Crystal	Space group	measured	Functional	Result
LaNiAs	P6₃/mmc, no. 194	-	r²SCAN	shear modulus 45 GPa; elastic modulus (E) 117 GPa
Y₂Fe₂In	Cmmm, no. 65	-	r²SCAN	shear modulus 37.5 GPa; elastic modulus (E) 95.2 GPa; Poisson's coefficient ν 0.27; volumetric mass density 6.21 g/cm^3; bulk modulus 68.6 GPa; universal anisotropy factor AU 0.78
YNi₂Pt₃	P6/mmm, no. 191	-	r²SCAN	shear modulus 83.5 GPa; elastic modulus (E) 219 GPa; Poisson's coefficient ν 0.31; volumetric mass density 13.5 g/cm^3; bulk modulus 196 GPa; universal anisotropy factor AU 0.05
Re₂P	Pnma, no. 62	density = 16.4 g/cm³ (C23 type, X-ray density, X-ray powder diffraction), bulk modulus = 304 GPa (powder)	r²SCAN	shear modulus 198 GPa; elastic modulus (E) 491 GPa; Poisson's coefficient ν 0.24; volumetric mass density 16.4 g/cm^3; bulk modulus 313 GPa; universal anisotropy factor AU 0.07
Cr₃AlC	Pm-3m, no. 221	-	r²SCAN	shear modulus 138 GPa; elastic modulus (E) 321 GPa; Poisson's coefficient ν 0.17; volumetric mass density 5.28 g/cm^3; bulk modulus 160 GPa; universal anisotropy factor AU 0.12
Ba₃Tb₄O₉	R32, no. 155	-	r²SCAN	shear modulus 49 GPa; elastic modulus (E) 129 GPa
Mn₂ZnC	P4/nmm, no. 129	-	r²SCAN	shear modulus 83 GPa; elastic modulus (E) 205 GPa
Sc4GeSe2S	P2/m	-	r²SCAN	shear modulus 58.6 GPa; elastic modulus (E) 144 GPa; Poisson's coefficient ν 0.23; volumetric mass density 4.61 g/cm^3; bulk modulus 87.5 GPa; universal anisotropy factor AU 0.47
FeIr₃Ga₂	P4/mmm, no. 123	-	r²SCAN	shear modulus 91.6 GPa; elastic modulus (E) 245 GPa; Poisson's coefficient ν 0.34; volumetric mass density 15.6 g/cm^3; bulk modulus 252 GPa; universal anisotropy factor AU 0.31
TiMnIrGe	F-43m, no. 216	-	r²SCAN	shear modulus 118 GPa; elastic modulus (E) 304 GPa; Poisson's coefficient ν 0.29; volumetric mass density 11.5 g/cm^3; bulk modulus 240 GPa; universal anisotropy factor AU 0.00
ZnFeOCl₃	P2₁/c, no. 14	-	r2SCAN+U+rVV10	shear modulus 8 GPa; elastic modulus (E) 21 GPa
Ba₅Cd₂Sb₄O₂	C2/m, no. 12	-	r2SCAN+rVV10	shear modulus 24.7 GPa; elastic modulus (E) 62.5 GPa; Poisson's coefficient ν 0.27; volumetric mass density 6.20 g/cm^3; bulk modulus 43.0 GPa; universal anisotropy factor AU 1.1
BaTa₂O₆	C2/m, no. 12	BaTa2O6 (hexagonal, P6/mmm): density = 7.65 g/cm³ (experimental density)	r²SCAN	shear modulus 45.6 GPa; elastic modulus (E) 118 GPa; Poisson's coefficient ν 0.29; volumetric mass density 7.01 g/cm^3; bulk modulus 88.5 GPa; universal anisotropy factor AU 1.2
Li₂TaNbO₄	Pmma, no. 51	-	r2SCAN+rVV10	shear modulus 119 GPa; elastic modulus (E) 292 GPa
NdIr5	P6/mmm	-	r²SCAN	shear modulus 98.2 GPa; elastic modulus (E) 260 GPa; Poisson's coefficient ν 0.32; volumetric mass density 17.4 g/cm^3; bulk modulus 245 GPa; universal anisotropy factor AU 0.29
BaCo₂(PO₄)₂	R-3, no. 148	-	r2SCAN+U	shear modulus 47.9 GPa; elastic modulus (E) 120 GPa; Poisson's coefficient ν 0.25; volumetric mass density 4.66 g/cm^3; bulk modulus 68.0 GPa; universal anisotropy factor AU 0.96